Calculated properties

crystal; symmetry; system; observed; method; remark; result
GaNaTe₂; No. 122; -; -; r2SCAN+rVV10; -; calculated Eg (direct) 1.97 eV
ZrGeF6; P2/c; -; -; HSE06; -; "calculated Eg (direct) 5.88 eV; calculated Eg^SOC 5.80 eV"
BiTmCl₆; No. 5; -; -; HSE06; 4f levels left out; calculated Eg (direct) 5.07 eV
IrKTe₂; No. 166; -; -; HSE06; -; "calculated Eg (direct) 1.73 eV; calculated Eg^SOC 1.25 eV"
WZn₃N₄; No. 121; -; WZn3N4 (Pmn21): band gap 4.0 eV (powder, diffuse reflectance); GW (G0W0@r2SCAN); -; "calculated Eg (direct) 3.56 eV; spectral weight of the quasiparticle peak at the VBM 0.77; QP renormalization factor Z_CBM 0.79; calculated Eg^SOC 3.39 eV; calculated minimum vertical band gap in the presence of SOC 3.49 eV"
Cs5TlPb8; R-3m; -; -; r2SCAN; -; "calculated Eg (direct) 0.69 eV; calculated Eg^SOC 0.35 eV"
CuFr₂BrCl₃; No. 107; -; -; HSE06; -; calculated Eg (direct) 1.74 eV
calcium metavanadate; No. 12; -; -; HSE06+D3; -; calculated Eg (direct) 4.61 eV
Cu₂LiSbS₄; No. 121; -; -; HSE06; -; "calculated Eg (direct) 1.25 eV; calculated Eg^SOC 1.24 eV; calculated minimum vertical band gap in the presence of SOC 1.24 eV"
RbSi3As3; Pmn21; -; -; HSE06; -; calculated Eg (direct) 1.43 eV
Cs2Hg3I8; Cm; on the r2SCAN+rVV10 structure; -; CAM-B3LYP; -; calculated Eg (direct) 5.15 eV
GaRbSi₃O₈; No. 2; -; -; r2SCAN; -; calculated Eg (direct) 5.38 eV
AgRhSnS4; Imma; -; -; HSE06; -; "calculated Eg (direct) 1.92 eV; calculated Eg^SOC 1.66 eV; calculated minimum vertical band gap in the presence of SOC 1.92 eV"
C₁₅H₁₅ClN₄O₄; No. 2; -; -; HSE06; -; "calculated Eg (direct) 2.18 eV; calculated Eg^SOC 2.17 eV"
TiMnCaSrO₆; No. 28; -; -; HSE06; -; calculated Eg (direct) 2.04 eV
CuFr₂AsS₄; No. 2; -; -; r2SCAN+rVV10; -; "calculated Eg (direct) 1.32 eV; calculated Eg^SOC 1.29 eV; calculated minimum vertical band gap in the presence of SOC 1.31 eV"
TlSO₃F; No. 62; -; -; HSE06; -; "calculated Eg (direct) 6.26 eV; calculated Eg^SOC 5.89 eV; calculated minimum vertical band gap in the presence of SOC 6.00 eV"
C11H9NO2; P-1; -; -; HSE06; -; "calculated Eg (direct) 2.58 eV; calculated Eg^SOC 2.46 eV"
Ga₄GeSb₂Se; No. 121; -; -; HSE06; -; "calculated Eg (direct) 0.66 eV; calculated Eg^SOC 0.46 eV"
UO3; I41/amd; -; "UO3 (P21): band gap 2.17 eV (experimental value quoted from Idriss); UO3 (phase not stated): band gap 2.3 eV"; HSE06; -; "calculated Eg (direct) 3.85 eV; calculated Eg^SOC 3.42 eV; calculated minimum vertical band gap in the presence of SOC 3.47 eV"
argentous fluoride; No. 194; -; AgF (Fm-3m): smallest direct gap 4.63 eV (single crystal, direct transition at zone centre), band gap 2.8 eV; HSE06; -; "calculated Eg (direct) 2.08 eV; calculated Eg^SOC 1.42 eV"
Ta₂FeS₆; No. 8; -; -; r2SCAN+rVV10; -; "calculated Eg (direct) 1.47 eV; calculated Eg^SOC 1.25 eV"
PuB₃F₁₂; No. 176; -; -; HSE06; -; calculated Eg (direct) 3.71 eV
SnMn₂S₄; No. 65; -; -; HSE06; -; "calculated Eg (direct) 1.95 eV; calculated Eg^SOC 1.44 eV"
cubic BaSnO3; Pm-3m; on the r2SCAN structure; smallest direct gap 3.1 eV (cubic perovskite, single crystal, optical transmission); PBE0; -; calculated Eg (direct) 3.66 eV
InCeSe₂; No. 166; -; -; HSE06; -; calculated Eg (direct) 1.66 eV
Mg₂Ge₃O₈; No. 186; -; -; HSE06; -; calculated Eg (direct) 4.83 eV
LaCmV₂O₈; No. 119; -; -; HSE06; -; "calculated Eg (direct) 4.23 eV; calculated Eg^SOC 3.58 eV"
Cs2PdH6; Fm-3m; -; -; r2SCAN; -; calculated Eg (direct) 3.75 eV
CsGaBP₂O₉H; No. 14; -; -; HSE06; -; "calculated Eg (direct) 6.91 eV; calculated Eg^SOC 6.89 eV"
Tl₄NaCl₅; No. 12; -; -; HSE06; -; "calculated Eg (direct) 3.44 eV; calculated Eg^SOC 3.09 eV; calculated minimum vertical band gap in the presence of SOC 3.24 eV"
InLaS₂; No. 166; -; -; HSE06; -; calculated Eg (direct) 2.57 eV